When L11 PtCu (R-3m) is calculated with DFT-LDA, the lowest zone-center optical phonon frequency (negative if imaginary) is 116.5 1/cm.
When half-Heusler LiZnAs (F-43m, cubic) (under 4 GPa) is calculated with DFT (PBEsol), the lowest zone-center optical phonon frequency (negative if imaginary) is 201.6 1/cm, the lattice thermal conductivity at room temperature, averaged over x, y and z is 10.10 W/(m·K) and the average κ_L at room temperature (isotopically pure) is 10.35 W/(m·K).
When AgMo3 (Pm-3m) is calculated with DFT-LDA, the lowest zone-center optical phonon frequency (negative if imaginary) is 158.2 1/cm.
When ZnSiN2 (R3m, rhombohedral) is calculated with PET-OMAD-S (machine-learned potential), the lowest zone-center optical phonon frequency (negative if imaginary) is 175.6 1/cm.
When zinc-blende CdTe (F-43m) (+1% biaxial strain in the (001) plane) is calculated with DFT-LDA, the lowest zone-center optical phonon frequency (negative if imaginary) is 146.0 1/cm.
We ran DFT-LDA on RhCoAl4 (P4/mmm, tetragonal) and found that its lowest zone-center optical phonon frequency (negative if imaginary) is 146.7 1/cm.
When Pb2HfTiO6 (P4/mmm) is calculated with SevenNet-0 (machine-learned potential), the lowest zone-center optical phonon frequency (negative if imaginary) is -213.8 1/cm.
We ran optB86b-vdW on a sheet of GeSe and found that its lowest zone-center optical phonon frequency (negative if imaginary) is 70.97 1/cm.
When α-MoB2 (P6/mmm, hexagonal) (under 10 GPa) is calculated with DFT-LDA, the lowest zone-center optical phonon frequency (negative if imaginary) is 318.2 1/cm.
When Al2SeS (P-6m2) (+1.6% biaxial strain in the (0001) plane) is calculated with PBE+D3(BJ), the lowest zone-center optical phonon frequency (negative if imaginary) is 25.92 1/cm and the mean high-frequency relative permittivity is 6.261.
We ran PET-OMAD-S (machine-learned potential) on ScInN2 (P4/mmm, tetragonal) and found that its lowest zone-center optical phonon frequency (negative if imaginary) is 154.0 1/cm.
We ran PET-OMat-S (machine-learned potential) on LiPb2Sn (Fm-3m, cubic) and found that its lowest zone-center optical phonon frequency (negative if imaginary) is 56.44 1/cm.
We ran MACE-MPA-0 (machine-learned potential) on B2 PdCu (Pm-3m, cubic) (+2% strain applied along the [110] axis) and found that its lowest zone-center optical phonon frequency (negative if imaginary) is 188.8 1/cm.
When a two-dimensional (2D) nanosheet of GeSSe is calculated with PET-OMat-S (machine-learned potential), the lowest zone-center optical phonon frequency (negative if imaginary) is 126.8 1/cm.
When TiWAl6 (P4/mmm) is calculated with r2SCAN meta-GGA, the lowest zone-center optical phonon frequency (negative if imaginary) is 137.0 1/cm.
We ran DFT (PBEsol) on α-quartz SiO2 (P3121) (+1.2% biaxial strain in the (0001) plane) and found that its lowest zone-center optical phonon frequency (negative if imaginary) is 113.4 1/cm, its lattice thermal conductivity at room temperature, averaged over x, y and z is 4.019 W/(m·K), its lattice thermal conductivity perpendicular to the c axis at room temperature is 3.341 W/(m·K), its c-axis phonon thermal conductivity κ_ph at room temperature is 5.375 W/(m·K) and its average κ_L at room temperature (isotopically pure) is 4.027 W/(m·K). As measured, unstrained SiO2 (low-quartz, P3121) has a thermal conductivity of 7.6 W/(m K) (298 K, average over crystal directions). As measured, unstrained SiO2 (quartz, P3121) has a thermal conductivity of 6.7 W/(m K) (single crystal, in the basal plane, 298 K) and a thermal conductivity of 10 W/(m K) (single crystal, along c, 300 K).
We ran DFT (PBEsol) on TiTa2NbN4 (I-4m2, tetragonal) and found that its lowest zone-center optical phonon frequency (negative if imaginary) is -142.0 1/cm.
We ran DFT (PBEsol) on Si2GeSn (Pmm2, orthorhombic) and found that its lowest zone-center optical phonon frequency (negative if imaginary) is 71.84 1/cm.
We ran CHGNet 0.3.0 (machine-learned potential) on hexagonal WC (+0.75% (10-10) biaxial strain) and found that its lowest zone-center optical phonon frequency (negative if imaginary) is 357.4 1/cm.
When CsBrF6 (R-3) is calculated with DFT (PBEsol), the lowest zone-center optical phonon frequency (negative if imaginary) is 42.39 1/cm.
When Na3As-type Li3P is calculated with MS2, the lowest zone-center optical phonon frequency (negative if imaginary) is 129.7 1/cm.
We ran DFT (PBEsol) on TiTaNb2N4 (P4mm, tetragonal) and found that its lowest zone-center optical phonon frequency (negative if imaginary) is 93.44 1/cm.
We ran DFT (PBEsol) on C (Fd-3m, cubic) ((001) biaxial strain, ε_∥ = +2%, ε_⊥ = 0) and found that its lowest zone-center optical phonon frequency (negative if imaginary) is 1250 1/cm, its mean high-frequency relative permittivity is 5.941, its direction-averaged n(0) is 2.438 and its n_e − n_o is -0.046. Measurements on unstrained C (diamond, Fd-3m) find an electronic permittivity of 5.66 and a refractive index of 2.42 (visible light). Measurements on unstrained C (graphite, P63/mmc) find a size of the birefringence of 0.5 (single crystal).
We ran EAM (force field) on Co4FePt3 (I4/mmm, tetragonal) and found that its lowest zone-center optical phonon frequency (negative if imaginary) is 56.29 1/cm.
When CoPtAgAl3 (P4mm, tetragonal) is calculated with PET-OMat-S (machine-learned potential), the lowest zone-center optical phonon frequency (negative if imaginary) is 57.16 1/cm.
When Ti3AlC (Pm-3m) is calculated with PET-OMat-S (machine-learned potential), the lowest zone-center optical phonon frequency (negative if imaginary) is 225.9 1/cm.
When antifluorite Li2Se is calculated with DFT (PBEsol), the lowest zone-center optical phonon frequency (negative if imaginary) is 288.0 1/cm, the lattice thermal conductivity at room temperature, averaged over x, y and z is 10.87 W/(m·K) and the average κ_L at room temperature (isotopically pure) is 11.87 W/(m·K).
We ran WC on zinc-blende AlP ((110) biaxial strain, ε_∥ = +1.6%, ε_⊥ = 0) and found that its lowest zone-center optical phonon frequency (negative if imaginary) is 415.2 1/cm.
When In2AlN3 (P-3m1) is calculated with DFT (PBEsol), the lowest zone-center optical phonon frequency (negative if imaginary) is 113.7 1/cm, the lattice thermal conductivity at room temperature, averaged over x, y and z is 7.497 W/(m·K), the lattice thermal conductivity perpendicular to the c axis at room temperature is 7.242 W/(m·K), the c-axis phonon thermal conductivity κ_ph at room temperature is 8.008 W/(m·K) and the average κ_L at room temperature (isotopically pure) is 7.502 W/(m·K).
When Ge5C3 (P-43m) (-1% uniaxial strain along [001]) is calculated with PET-OMat-S (machine-learned potential), the lowest zone-center optical phonon frequency (negative if imaginary) is 136.2 1/cm.
We ran DFT (PBEsol) on zinc-blende CdS (F-43m, cubic) (+1.2% (001) biaxial strain) and found that its lowest zone-center optical phonon frequency (negative if imaginary) is 227.9 1/cm, its lattice thermal conductivity at room temperature, averaged over x, y and z is 16.32 W/(m·K), its lattice thermal conductivity perpendicular to the c axis at room temperature is 16.63 W/(m·K), its c-axis phonon thermal conductivity κ_ph at room temperature is 15.69 W/(m·K) and its average κ_L at room temperature (isotopically pure) is 17.23 W/(m·K). Experiment gives unstrained CdS (P63mc) a thermal conductivity of 20 W/(m K) (283 K, handbook value). Experiment gives unstrained CdS (greenockite, P63mc) a thermal conductivity of 14 W/(m K) (in the basal plane). Experiment gives unstrained CdS (phase not stated) a thermal conductivity of 0.2 W/(cm K) (along c, 300 K, lattice part).
We ran DFT (PBEsol) on antifluorite Rb2S (Fm-3m) (at 2 GPa) and found that its lowest zone-center optical phonon frequency (negative if imaginary) is 93.87 1/cm, its lattice thermal conductivity at room temperature, averaged over x, y and z is 4.560 W/(m·K) and its average κ_L at room temperature (isotopically pure) is 4.601 W/(m·K).